Reported measurements

- BaSiPt (P213, Z = 4, powder X-ray diffraction): unit cell volume (measured) 293 Å³
- Li2Mn2O4 (tetragonal, I41/amd, 32 atoms per cell): unit cell volume (measured) 294 Å³
- CuN4S4Cl2 (Pnma, 44 atoms per cell, diffraction): unit cell volume (measured) 829 Å³
- PbO (P4/nmm, 4 atoms per cell, 295 K, diffraction): unit cell volume (measured) 79 Å³
- URu2Si2 (tetragonal, I4/mmm, 10 atoms per cell): unit cell volume (measured) 161 Å³
- NaCaSiHO4 (P21, Z = 2, diffraction): unit cell volume (measured) 186 Å³
- ThAs (NaCl type, Fm-3m, 8 atoms per cell): unit cell volume (measured) 213 Å³
- GdCuS2 (P21/c, Z = 4, diffraction): unit cell volume (measured) 301 Å³
- YCuMo2O8 (Pbca, 96 atoms per cell, diffraction): unit cell volume (measured) 1430 Å³
- CdHo (CsCl type, Pm-3m, 2 atoms per cell, 298 K): unit cell volume (measured) 51 Å³
- K2Ag4Se3 (C2/m, 36 atoms per cell, diffraction): unit cell volume (measured) 889 Å³
- YOs4P12 (filled skutterudite, Im-3, Z = 2): unit cell volume (measured) 524 Å³
- KTmS2 (R-3m, hexagonal axes, 12 atoms per cell, 293 K, diffraction): unit cell volume (measured) 299 Å³
- Mn (A12, I-43m, 58 atoms per cell, 293 K): unit cell volume (measured) 704 Å³
- C4H4BrO3 (P21/c, 48 atoms per cell, 293 K, diffraction): unit cell volume (measured) 559 Å³
- Y2O2Bi (ThCr2Si2 type, I4/mmm, Z = 2, polycrystal, nominal O content x = 1.4, reductive, powder XRD Rietveld): unit cell volume (measured) 198 Å³
- Mg2In (Fe2P type, P-62m, Z = 3): unit cell volume (measured) 203 Å³
- LiScO2 (I41/amd, 16 atoms per cell, powder X-ray diffraction): unit cell volume (measured) 163 Å³
- ZrIr2 (C15, Fd-3m, 24 atoms per cell): unit cell volume (measured) 399 Å³
- C7H5BrClNO2 (P1, 34 atoms per cell, 298 K, diffraction): unit cell volume (measured) 440 Å³
- Ca3Al2Si3O12 (Ia-3d, Z = 8, 293 K, diffraction): unit cell volume (measured) 1570 Å³
- ErAs (NaCl type, Fm-3m, Z = 4): unit cell volume (measured) 189 Å³
- CdBr2 (C19, R-3m, hexagonal axes, 9 atoms per cell): unit cell volume (measured) 255 Å³
- EuRu4Sb12 (Im-3, 34 atoms per cell, X-ray diffraction): unit cell volume (measured) 800 Å³
- LiZnPH2O5 (Pca21, 80 atoms per cell, 293 K, diffraction): unit cell volume (measured) 832 Å³
- Sr2NiWO6 (I4/m, 20 atoms per cell, powder, X-ray diffraction): unit cell volume (measured) 245 Å³
- SmH9C5N2O8 (C2221, Z = 4, 293 K, diffraction): unit cell volume (measured) 1090 Å³
- Ga2O3 (R-3c, hexagonal axes, 30 atoms per cell): unit cell volume (measured) 289 Å³
- Gd4RhMg (F-43m, Z = 16, single crystal, single-crystal X-ray diffraction): unit cell volume (measured) 2630 Å³
- SmH3 (HoH3 type, P-3c1, Z = 6): unit cell volume (measured) 254 Å³
- AlB2 (C32, P6/mmm, Z = 1): unit cell volume (measured) 25 Å³
- CoH18C4N8Cl4O4 (P21/c, 78 atoms per cell, 293 K, diffraction): unit cell volume (measured) 809 Å³